crystal  space group  case  theory  result  experiment
Ge3Se4O2  P1, #1  +2.4% (010) biaxial strain, out-of-plane dimension fixed  GW (G₀W₀@r²SCAN)  calculated smallest direct gap 2.772 eV  -
AgZn3InS5  P1, #1  pressure: 1 GPa  GGA-PBEsol  calculated smallest direct gap 1.220 eV  -
Ga2B2AsP3  Pm, #6  -  HSE06 hybrid DFT  calculated smallest direct gap 1.235 eV  -
ZnBe4S2Se3  Imm2, #44  -  PBE0-1/3  calculated smallest direct gap 4.654 eV  -
aluminum nitride  P42/mnm, #136  (110) plane strained biaxially by -2%  B3PW91  calculated smallest direct gap 5.832 eV  AlN (F-43m): smallest direct gap = 5.93 eV (film, spectroscopic ellipsometry)
Ca2Ge3O8  C2/m, #12  -  GGA-PBEsol  calculated smallest direct gap 3.501 eV  -
hafnium trisulfide  Cmcm, #63  (010) plane strained biaxially by +2%  N12-SX  calculated smallest direct gap 1.968 eV  HfS3 (monoclinic ZrSe3-type, P21/m): smallest direct gap = 2.3 eV (nanostructure, UV-vis-NIR absorption)
ZnCd5S4Se2  Cm, #8  -  evGW0@PBEsol  calculated smallest direct gap 1.832 eV  -
LiScSe2  P-3m1, #164  using the LiScS2 cell parameters  WC  calculated smallest direct gap 1.547 eV  -
HgSb2SeSCl2  Cm, #8  (100) plane strained biaxially by +2%  HSE06 hybrid DFT  calculated smallest direct gap 1.989 eV  -
lithium stannate  Cmmm, #65  -  HSE06 hybrid DFT  calculated smallest direct gap 4.490 eV  -
AuInS2  R-3m, #166  -  r2SCAN meta-GGA  calculated smallest direct gap 1.474 eV  -
Hf2N2S  P-3m1, #164  -  HSE06 hybrid DFT  calculated smallest direct gap 2.786 eV  -
Rb2LiAuH6  I4/mmm, #139  +1% axial strain in the [100] direction  RS-DDH  calculated smallest direct gap 4.704 eV  -
Na2CaSnBr6  R3, #146  -  HSE06 hybrid DFT  calculated smallest direct gap 4.226 eV  -
Cd3Zn3S2Se4  P3m1  -  rev-vdW-DF2  calculated smallest direct gap 0.534 eV  -
Mg2PbO4  Fd-3m, #227  -  DFT-LDA  calculated smallest direct gap 0.637 eV  -
SrPdF6  Fm-3m, #225  -  GGA-PBEsol  calculated smallest direct gap 2.140 eV  -
beryllia  P42/mnm, #136  (110) plane strained biaxially by -2%  GW (G₀W₀@r²SCAN)  calculated smallest direct gap 10.61 eV  unstrained BeO (wurtzite, P63mc): band gap = 10.6 eV
delafossite LaCuO2  -  -  optPBE-vdW  calculated smallest direct gap 2.666 eV  -
ordered Hf0.5Zr0.5O2  Pmn21, #31  +1.5% axial strain in the [100] direction  DD-r²SCANH  calculated smallest direct gap 5.350 eV  -
BeGeN2  I-42d, #122  -  HSE06 hybrid DFT  calculated smallest direct gap 4.528 eV  BeGeN2 (Pmc21): band gap = 4.9 eV (powder, diffuse reflectance)
ordered In0.5Ga0.5S0.25Te0.75  P3m1, #156  -  HSEsol  calculated smallest direct gap 0.573 eV  -
SrO2  Pnma  -  TPSSh  calculated smallest direct gap 4.428 eV; median energy of the optical transitions 11.28 eV  -
alpha-lithium nitridoborate  -  pressure: 5 GPa  HSE06 hybrid DFT  calculated smallest direct gap 5.311 eV  -
Na2BaSiSe4(100)  I-42m, #121  11.1 Å slab  HSE12s  calculated smallest direct gap 3.086 eV  -
CaAl2Te2Se2  Pnc2, #30  using the SrAl2Te2Se2 cell parameters  HSE06 hybrid DFT  calculated smallest direct gap 2.819 eV  -
Sc2H2FBr3  P3m1, #156  -  rVV10  calculated smallest direct gap 2.864 eV  -
Sr2Al2O5  Immm, #71  -  HSE06 hybrid DFT  calculated smallest direct gap 3.800 eV  -
TlHfS2Cl  P21/m, #11  -3% axial strain in the [010] direction  r2SCAN meta-GGA  calculated smallest direct gap 1.688 eV  -
Zn2PCl2  C2/m  -  DD-RSH-CAM+SOC  calculated smallest direct gap 4.220 eV  -
ordered Sb2S0.5Se0.5Te2  -  two-dimensional (2D) nanosheet, uniaxial ε = +2% along the shortest lattice translation  HSE06@PBE  calculated smallest direct gap 1.137 eV  -